Simulation summary

| Crystal | Symmetry | System | expt. | Method | Remark | Result |
|---|---|---|---|---|---|---|
| HfZrTiN3 | I4mm | - | - | GGA-PBEsol | - | elastic stiffness constant C33 552.6 GPa; elastic stiffness constant C44 129.2 GPa; Poisson's ratio (Hill) 0.245; speed of sound (longitudinal, polycrystalline) 7.395 km s⁻¹; shear sound speed (polycrystalline) 4.299 km s⁻¹; Debye temperature from elastic constants 639.2 K |
| La2Hf2Ta2N5 | No. 166 | - | - | r²SCAN | - | V/N 13.9 Å3/atom |
| cotunnite-type ThO2 | - | - | - | r²SCAN | - | calculated Kane energy EP of the lowest direct interband transition 0.00 eV |
| HfFeRu4Ge2 | P4/mmm | - | - | r2SCAN+rVV10 | - | net magnetic moment μ 0.51 μ_B/atom |
| tetragonal rutile SnO2 | - | +1.5% (001) biaxial strain | unstrained SnO2 (rutile (cassiterite), P42/mnm): a = 4.738 Å (ceramic, X-ray diffraction); unstrained SnO2 (tetragonal, P42/mnm): density 6950 kg/m³ (293 K) | GGA-PBEsol | - | length of lattice vector a 4.842 Å; cell length c 3.181 Å; mass per unit volume 6.710 g cm⁻³; nearest-neighbor distance averaged over all atoms 2.071 Å; shortest center-to-vertex distance in the O coordination polyhedron 2.071 Å; longest O bond length in the first coordination shell 2.098 Å |
| NiMo | No. 221 | at the lattice parameters of WMo | - | optB88-vdW | doubtful | Fermi velocity averaged over the Fermi surface 2.670 10⁵ m/s |
| Co3Ni | No. 225 | - | - | r²SCAN | - | mass per unit volume 8.98 g cm⁻³; signed distance to the hull of all other phases (positive above) 66 meV per atom; E_coh 4.66 eV per atom; electronic density of states at the Fermi level N(EF) 0.81 per eV per atom |
| Mg3Fe3O8 | No. 44 | - | - | r2SCAN+U | - | net magnetic moment μ 0.29 μ_B/atom |